With r²SCAN+U shifted to the HSE06 gap, we obtain for Cs2Fe(SO4)2·6H2O (P21/c) a RI (long-wavelength limit) of 1.54, a high-frequency relative permittivity of 2.36, a refractive index at 589 nm of 1.55, a long-wavelength birefringence of 0.013, a birefringence Δn at 589 nm of 0.014 and an Abbe number of 71. When it is measured, the refractive index is 1.5094 (at 589 nm, greatest principal value, 298 K) and the size of the birefringence is 0.0091 (monoclinic Tutton's salt, single crystal, at 589 nm).
With r²SCAN+rVV10 shifted to the HSE06 gap, we obtain for C10H6BrN3S (P-1) a RI (long-wavelength limit) of 1.94, a high-frequency relative permittivity of 3.76, a refractive index at 589 nm of 2.04, a long-wavelength birefringence of 0.656, a birefringence Δn at 589 nm of 0.806 and an Abbe number of 11.
Calculations on CH₃CeO₇S (P4₁) with r²SCAN+U shifted to the HSE06 gap yield a RI (long-wavelength limit) of 1.61, a high-frequency relative permittivity of 2.59, a refractive index at 589 nm of 1.62, a long-wavelength birefringence of 0.019, a birefringence Δn at 589 nm of 0.020 and an Abbe number of 78.
With r²SCAN shifted to the HSE06 gap, we obtain for Sr₂₄Ta₈O₄₃ (P1) a RI (long-wavelength limit) of 1.95, a high-frequency relative permittivity of 3.81 and a refractive index at 589 nm of 2.06.
With r²SCAN+rVV10 shifted to the HSE06 gap, we obtain for Cs₂EuSnCl₆ (Fm3̄m) a RI (long-wavelength limit) of 1.76, a high-frequency relative permittivity of 3.11, a refractive index at 589 nm of 1.83, an Abbe number of 9.9, an E_onset (direct absorption, α = 1/μm) of 2.86 eV and a calculated energy difference ΔE (absorption onset minus band gap) of 0.03 eV.
With r²SCAN+rVV10 shifted to the HSE06 gap, we obtain for C44H22F4N4 (P-1) a RI (long-wavelength limit) of 2.39, a high-frequency relative permittivity of 5.73, a refractive index at 589 nm of 1.20, a long-wavelength birefringence of 0.667, a birefringence Δn at 589 nm of 2.452 and an E_onset (direct absorption, α = 1/μm) of 0.82 eV.
Calculations on CaMg₂SnCl₈ (P2/m) with r²SCAN+rVV10 shifted to the HSE06 gap yield a RI (long-wavelength limit) of 1.86, a high-frequency relative permittivity of 3.45, a refractive index at 589 nm of 1.91, a long-wavelength birefringence of 0.018, a birefringence Δn at 589 nm of 0.021 and an Abbe number of 24.
With r²SCAN+U+rVV10 shifted to the HSE06 gap, we obtain for beta-TiCl3 (P63/mcm) a RI (long-wavelength limit) of 1.95, a high-frequency relative permittivity of 3.81, a refractive index at 589 nm of 2.02, a long-wavelength birefringence of 0.202, a birefringence Δn at 589 nm of 0.245 and an E_onset (direct absorption, α = 1/μm) of 4.01 eV. Experimentally, TiCl3 (P63/mcm) has a refractive index of 1.85 (at 700 nm, optical interference during film growth).
Calculations on TlNbOCl₄ (Pbca) with r²SCAN+rVV10 shifted to the HSE06 gap yield a RI (long-wavelength limit) of 2.08, a high-frequency relative permittivity of 4.34, a refractive index at 589 nm of 2.21, a long-wavelength birefringence of 0.161, a birefringence Δn at 589 nm of 0.258 and an Abbe number of 9.0.
Calculations on K₃Ba₂NpSe₆ (C2/m) with r²SCAN+rVV10 shifted to the HSE06 gap yield a RI (long-wavelength limit) of 2.38, a high-frequency relative permittivity of 5.65, a refractive index at 589 nm of 2.20, a long-wavelength birefringence of 0.141, a birefringence Δn at 589 nm of 0.177 and an E_onset (direct absorption, α = 1/μm) of 1.25 eV.
Calculations on Na₃CdIn₃Br₈ (R3̄m) with r²SCAN+rVV10 shifted to the HSE06 gap yield a RI (long-wavelength limit) of 2.00, a high-frequency relative permittivity of 3.98, a refractive index at 589 nm of 2.09, a long-wavelength birefringence of 0.080, a birefringence Δn at 589 nm of 0.086 and an Abbe number of 15.
Calculations on CaSn(SO₄)₂ (P3̄m1) with r²SCAN shifted to the HSE06 gap yield a RI (long-wavelength limit) of 1.73, a high-frequency relative permittivity of 3.00, a refractive index at 589 nm of 1.76, a long-wavelength birefringence of 0.060, a birefringence Δn at 589 nm of 0.058 and an Abbe number of 32.
With r²SCAN+rVV10 shifted to the HSE06 gap, we obtain for C₁₅H₁₃ClN₂O₂ (P1̄) a RI (long-wavelength limit) of 1.85, a high-frequency relative permittivity of 3.42, a refractive index at 589 nm of 1.93, a long-wavelength birefringence of 0.370, a birefringence Δn at 589 nm of 0.488 and an Abbe number of 11.
Calculations on CsNaCuAs (P2₁/m) with r²SCAN+rVV10 shifted to the HSE06 gap yield a RI (long-wavelength limit) of 2.60, a high-frequency relative permittivity of 6.74, a refractive index at 589 nm of 2.99, a long-wavelength birefringence of 0.531, a birefringence Δn at 589 nm of 0.636 and an E_onset (direct absorption, α = 1/μm) of 1.69 eV.
With r²SCAN+U+rVV10 shifted to the HSE06 gap, we obtain for NaCrBr4 (C2/m) a RI (long-wavelength limit) of 2.01, a high-frequency relative permittivity of 4.04, a refractive index at 589 nm of 2.12, a long-wavelength birefringence of 0.079, a birefringence Δn at 589 nm of 0.088 and an E_onset (direct absorption, α = 1/μm) of 2.87 eV.
With r²SCAN+rVV10 shifted to the HSE06 gap, we obtain for PuHCl₅ (C2/c) a RI (long-wavelength limit) of 1.91, a high-frequency relative permittivity of 3.63, a refractive index at 589 nm of 2.00, a long-wavelength birefringence of 0.233, a birefringence Δn at 589 nm of 0.294 and an E_onset (direct absorption, α = 1/μm) of 2.48 eV.